DFT results

formula & symmetry & system & functional & volume [Å^3/atom] & lab value \\
\hline
KSnP & P63mc, No. 186 & - & rev-vdW-DF2 & 30.2 & - \\
rutile ruthenia & - & +2.25% uniaxial strain along [110] & PBE & 10.9 & unstrained RuO2 (P42/mnm): volume = 10.45 Å³/atom (diffraction) \\